Computed values

compound; space group; system; method; remark; formation energy [eV/atom]; expt.
tetragonal Ga3Pt4NiSr2; P-4m2; -; r²SCAN; -; -0.80; -
monoclinic As4Se4Br3Cl; Cm; -; r2SCAN+D3(BJ); -; -0.39; -
rhombohedral SnCdCl6; R-3; -; GGA-PBEsol; -; -1.01; -
orthorhombic SnV3; Cmcm; no spin; r²SCAN; -; -0.07; SnV3 (cubic, Pm-3n): formation enthalpy = -66.9 kJ/mol (298 K)
hexagonal GaCu3; P6_3/mmc; -; r²SCAN; -; -0.11; -
monoclinic Ag5Mg6Ge; P2/m; -; r²SCAN; -; -0.18; -
rhombohedral Zn2CuCoMgAs3; R-3m; -; r2SCAN+rVV10; -; -0.21; -
triclinic C3H4N8O4; P-1; -; r2SCAN+rVV10; -; -0.04; -
monoclinic Pb4Sr2TeSe5; C2; -; mBEEF; doubtful: it includes the strain energy of another functional's geometry; -1.07; -
tetragonal Ti5SbP2; I4/mcm; -; LAK; doubtful: it includes the strain energy of another functional's geometry; -0.95; -
orthorhombic Zn4Cu3Mn; Pmma; -; r²SCAN; -; -0.09; -
orthorhombic Ag3PdY4; Pmm2; -; r²SCAN; -; -0.46; -
orthorhombic YbSb2S4; Pnma; -; r²SCAN; -; -0.87; -
triclinic C15H13ClI2N2O3; P-1; -; r2SCAN+rVV10; -; -0.14; -
orthorhombic SnIn3Ca2; Pmm2; -; r²SCAN; -; -0.47; -
tetragonal Zn2Ag3Nb; P4/mmm; -; r²SCAN; -; 0.07; -
rhombohedral Mn3CrMo2; R-3m; -; vdW-DF-cx; -; -0.05; -
trigonal Ga2NbTi3N2; P3m1; -; HSE06; -; -1.19; -
Ta4C3Se2; P-3m1; -; r2SCAN+D4; -; -0.79; -
hexagonal In3Pt2Gd3; P-62m; -; GGA-PBEsol; -; -0.88; -
InSn2TeSe2; Imm2; -; r²SCAN; -; -0.40; -
tetragonal ScY2MgAs; P4/mmm; -; GGA-PBEsol; -; -0.39; -
Pt2NiAgAl6; P3m1; -; GGA-PBEsol; -; -0.66; -
Sb3S4Cl; Cc; -; HSE06; -; -0.36; -
tetragonal bismuth oxyselenide; I4/mmm; -; LDA; -; -1.17; formation enthalpy = -438 kJ/mol (at 298 K, from decomposition pressures)
monoclinic Ta5ZrC5; C2/m; -; GGA-PBEsol; -; -0.72; -
CsRbO2; C2221; -; r²SCAN; -; -1.12; -
SnSi4; R-3m; -; r²SCAN; -; 0.11; -
orthorhombic Ga4TlI5; Immm; -; r2SCAN+rVV10; -; -0.35; -
orthorhombic ZnAuCsTe2; Cmme; -; PET-OMAD-S (machine-learned potential); -; -0.53; -
Cu2BeGeS4; I-4; -; HSE06; -; -0.64; -
hexagonal BiAgCa; P-6m2; -; GGA-PBEsol; -; -0.52; -